Simulation summary

| Formula | Symmetry | System | experimental value | Theory | Result |
|---|---|---|---|---|---|
| tetragonal RbLaMo2O8 (rubidium lanthanum molybdenum oxide) | P4/nnc | - | - | r2SCAN | elastic constant (C11) 69.5 GPa; elastic constant (C12) 18.3 GPa; elastic constant (C13) 36.7 GPa; elastic constant (C33) 90.0 GPa; elastic constant (C44) 36.4 GPa; elastic constant (C66) 23.3 GPa |
| alpha-NaFeO2-type KBiSe2 | - | based on the r²SCAN-rVV10 crystal structure | band gap 1.09 eV (powder, diffuse reflectance) | HSE06 with spin-orbit coupling | theoretical band gap 1.17 eV |
| trigonal La-Cu-Ag compound La3Cu2Ag | P-3m1 | - | - | r2SCAN | theoretical band gap 0.00 eV |
| rhombohedral Al6BAs7 | R3m | +0.75% isotropic strain within the (0001) plane | - | PBEsol | volume 21.9 Å³ per atom |
| monoclinic CsScPuBr6 (cesium scandium plutonium bromide) | C2 | - | - | r2SCAN+rVV10 | sizes of spin moments (with spin-orbit coupling, Sc) 0.34 μB; sizes of spin moments (with spin-orbit coupling, Pu) 5.02 μB; net spin moment (with spin-orbit coupling) 5.86 μB per formula unit |
| hexagonal Sc-Hf-Zr compound ScHf5Zr3 | P63/mcm | - | - | r2SCAN | colour CIELAB (L*) 78; colour CIELAB (a*) -1; colour CIELAB (b*) -3; colour CIELAB (C*) 3 |
| monoclinic carborundum | Cm | - | SiC (α (hexagonal), P63mc): density 3.21 g/cm³ | r2SCAN | density 3.158 g/cm³; mean distance to the nearest neighbour 1.749 Å; lattice constant a 10.86 Å; lattice constant b 2.832 Å; lattice constant c 4.513 Å; β of the conventional cell 114.2 ° |
| tetragonal YZrAs (yttrium zirconium arsenide) | I4/mmm | - | - | r2SCAN | mean Bader basin volume (Y) 17.5 Å³; mean Bader basin volume (Zr) 18.8 Å³; mean Bader basin volume (As) 30.2 Å³ |